Measured properties

Q: What unit cell volume has been measured for ZrO2 (tetragonal, P42/nmc, Z = 2, 298 K, in oxidized Zr(Cr0.4Fe0.6)2 powder, XRD Rietveld)?
A: 67 Å³.

Q: What unit cell volume has been measured for Gd3Fe5O12 (Ia-3d, Z = 8, diffraction)?
A: 1920 Å³.

Q: What unit cell volume has been measured for Rb2MnCl4 (I4/mmm, 14 atoms per cell, diffraction)?
A: 412 Å³.

Q: What unit cell volume has been measured for MgCe (CsCl type, Pm-3m, Z = 1)?
A: 59 Å³.

Q: What unit cell volume has been measured for FeF2 (rutile, P42/mnm, Z = 2)?
A: 73 Å³.

Q: What unit cell volume has been measured for Cu2H4C3SN4 (P21, Z = 2, 293 K, diffraction)?
A: 333 Å³.

Q: What unit cell volume has been measured for Mg2TiO4 (spinel, Fd-3m, 56 atoms per cell)?
A: 595 Å³.

Q: What unit cell volume has been measured for NiCo2S4 (Fd-3m, Z = 8, powder)?
A: 826 Å³.

Q: What unit cell volume has been measured for Cs2Mo6Se6 (P63/m, Z = 1)?
A: 351 Å³.

Q: What unit cell volume has been measured for NaBr (fcc, Fm-3m, Z = 4, 0 K, extrapolated from room temperature to static limit, zero-point motion removed)?
A: 205 Å³.

Task: give the experimental result for TcOF4 (P63/m, 36 atoms per cell, single crystal, trimeric form, X-ray diffraction).
Answer: unit cell volume 556 Å³

Task: give the experimental result for CsI (Pm-3m, Z = 1, single crystal).
Answer: unit cell volume 95 Å³

Task: give the experimental result for Mg2Ni (Mg2Ni type, P6222, Z = 6).
Answer: unit cell volume 311 Å³

Q: What unit cell volume has been measured for SrSn4 (Cmcm, Z = 4, 293 K, diffraction)?
A: 566 Å³.

Q: What unit cell volume has been measured for K2HgSnTe4 (tetragonal, I-42m, Z = 2, single crystal)?
A: 542 Å³.

Task: give the experimental result for TbMn2 (MgCu2 type (C15), Fd-3m, 24 atoms per cell).
Answer: unit cell volume 447 Å³

Task: give the experimental result for NaCoO2 (O3 three-layer trigonal, R-3m, hexagonal axes, 12 atoms per cell, single crystal, hexagonal setting, single-crystal diffraction).
Answer: unit cell volume 113 Å³

Task: give the experimental result for C4H2P2OCl4 (P-421m, Z = 2, 193 K, diffraction).
Answer: unit cell volume 510 Å³

Q: What unit cell volume has been measured for AgLaMo2O8 (alloy, I-4, Z = 2, powder XRD)?
A: 337 Å³.

Task: give the experimental result for Na2Cd3Si3O10 (C2/c, Z = 4, diffraction).
Answer: unit cell volume 913 Å³

Task: give the experimental result for Fe2NiSi (inverse Heusler, Hg2CuTi type, F-43m, 16 atoms per cell, XRD refinement).
Answer: unit cell volume 182 Å³

Q: What unit cell volume has been measured for NiSe2 (Pa-3, 12 atoms per cell, diffraction)?
A: 212 Å³.

Task: give the experimental result for MgEr2Se4 (Fd-3m, 56 atoms per cell, powder XRD).
Answer: unit cell volume 1520 Å³

Task: give the experimental result for CaScBO4 (Pnma, 28 atoms per cell, 296 K, diffraction).
Answer: unit cell volume 326 Å³